Computed values

With GGA-PBEsol, we obtain for WZ indium(III) phosphide (InP) a lowest optical phonon at the zone centre (negative if imaginary) of 52.01 cm⁻¹, a mean linear thermal expansion coefficient at 300 K of 4.217 10⁻⁶/K, a thermal expansion coefficient across the c axis at 300 K of 4.124 10⁻⁶/K, a thermal expansion coefficient along the c axis at 300 K of 4.405 10⁻⁶/K, a mean Grüneisen parameter at 300 K of 0.568 and a heat capacity at constant pressure at 300 K of 45.32 J/(mol K). Experiment gives InP (F-43m) a linear thermal expansion coefficient of 4.5 10⁻⁶/K (300 K), a linear thermal expansion coefficient of 4.6 10⁻⁶/K (300 K) and a Grüneisen parameter of 0.6 (high-temperature value, thermal expansion). Experiment gives InP (cubic, F-43m) a linear thermal expansion coefficient of 4.75 10⁻⁶/K (single crystal, 300 K). Experiment gives InP (zincblende, F-43m) a heat capacity of 45.2 J/(mol K) (298 K).
Calculations on LiLuMg2Si2 (P-3m1, no. 164) with a learned potential, quasi-harmonic to first order, at constant pressure, on a structure that the potential relaxed and DFT didn't yield a heat capacity at constant pressure at 300 K by a learned potential of 137.4 J/(mol K).
Calculations on MgNpO4 (Cmmm, no. 65) with harmonic phonons (r2SCAN, with PBE+U's Born charges) yield a ratio of the lowest phonon gap's upper edge to its lower (1 if there is no gap) by r2SCAN of 1, a top of the phonon spectrum by r2SCAN of 791 cm⁻¹, a lowest optical phonon at Γ (negative if imaginary) by r2SCAN of 120 cm⁻¹ and a harmonic heat capacity at 298 K by r2SCAN of 117.0 J/(mol K).
Calculations on Zr3O (R-3c) with PBEsol, quasi-harmonic to first order, at constant pressure yield a heat capacity at constant pressure at 300 K by PBEsol of 90.4 J/(mol K).
With GGA-PBEsol, we obtain for TaIrCu2 (P4/mmm, no. 123) a lowest optical phonon at the zone centre (negative if imaginary) of 124.8 cm⁻¹, a mean linear thermal expansion coefficient at 300 K of 10.60 10⁻⁶/K, a mean Grüneisen parameter at 300 K of 2.345, a heat capacity at constant pressure at 300 K of 100.44 J/(mol K) and an entropy at 298.15 K of 149.28 J/(mol K).
Calculations on Mo2Zn9Al3 (P-3m1, no. 164) with PBEsol, quasi-harmonic to first order, at constant pressure, with the electrons' part, if any yield a heat capacity at constant pressure at 300 K by PBEsol of 333 J/(mol K).
Calculations on reidite (ZrSiO4) (I41/a) with GGA-PBEsol yield a lowest optical phonon at the zone centre (negative if imaginary) of 198.5 cm⁻¹, a mean linear thermal expansion coefficient at 300 K of 4.339 10⁻⁶/K, a mean Grüneisen parameter at 300 K of 1.110, a heat capacity at constant pressure at 300 K of 100.32 J/(mol K) and an entropy at 298.15 K of 79.32 J/(mol K). As measured, ZrSiO4 (phase not stated) has a Grüneisen parameter of 1.08 (298 K) and a heat capacity of 24.1 cal/(mol K) (294 to 324 K). As measured, ZrSiO4 (zircon, I41/amd) has a linear thermal expansion coefficient of 4 10⁻⁶/K (ceramic, average) and a standard entropy of 84 J/(mol K) (298 K).
Calculations on α′-Ag3In (Pm-3m, no. 221) (P = 2.5 GPa) with PET-OMAD-S (machine-learned potential) yield a lowest optical phonon at the zone centre (negative if imaginary) of 97.36 cm⁻¹, a mean linear thermal expansion coefficient at 300 K of 22.16 10⁻⁶/K, a mean Grüneisen parameter at 300 K of 2.913, a heat capacity at constant pressure at 300 K of 103.08 J/(mol K) and an entropy at 298.15 K of 175.24 J/(mol K). Experimentally, Ag3In (alloy, P63/mmc) at ambient pressure has a linear thermal expansion coefficient of 18.63 10⁻⁶/K (343 to 523 K, thermomechanical analysis).